First-principles data

When Mo3Rh2Co (P-6m2) (at 8 GPa) is calculated with r²SCAN (remark: without LO-TO splitting), the maximum zone-center phonon frequency (no LO-TO splitting) is 244 cm^-1. When ZnSbI (Cmcm) is calculated with PET-OMAD-S+D3(BJ) (machine-learned potential) (remark: without LO-TO splitting), the maximum zone-center phonon frequency (no LO-TO splitting) is 233 cm^-1. When TaTeO5 (P1) is calculated with r²SCAN (remark: without LO-TO splitting), the maximum zone-center phonon frequency (no LO-TO splitting) is 923 cm^-1. When TaWCo6 (P4/mmm) is calculated with MACE-MPA-0 (machine-learned potential) (remark: without LO-TO splitting), the maximum zone-center phonon frequency (no LO-TO splitting) is 249 cm^-1. When BVO4 (I-4) is calculated with HSEsol (remark: without LO-TO splitting), the maximum zone-center phonon frequency (no LO-TO splitting) is 1140 cm^-1. In the lab, unstrained GaAs (F-43m) shows a highest zone-centre phonon of 267.5 cm⁻¹ (zone-centre TO phonon). When SC16 gallium(III) arsenide (uniaxially strained by +2% along [001]) is calculated with Tersoff (force field) (remark: without LO-TO splitting), the maximum zone-center phonon frequency (no LO-TO splitting) is 387 cm^-1. When Pd5AgSi (P4/mmm) is calculated with HSE06 (remark: without LO-TO splitting), the maximum zone-center phonon frequency (no LO-TO splitting) is 351 cm^-1. We ran GGA-PBEsol on ScCr5 (C2/m) (remark: without LO-TO splitting) and found that its maximum zone-center phonon frequency (no LO-TO splitting) is 355 cm^-1.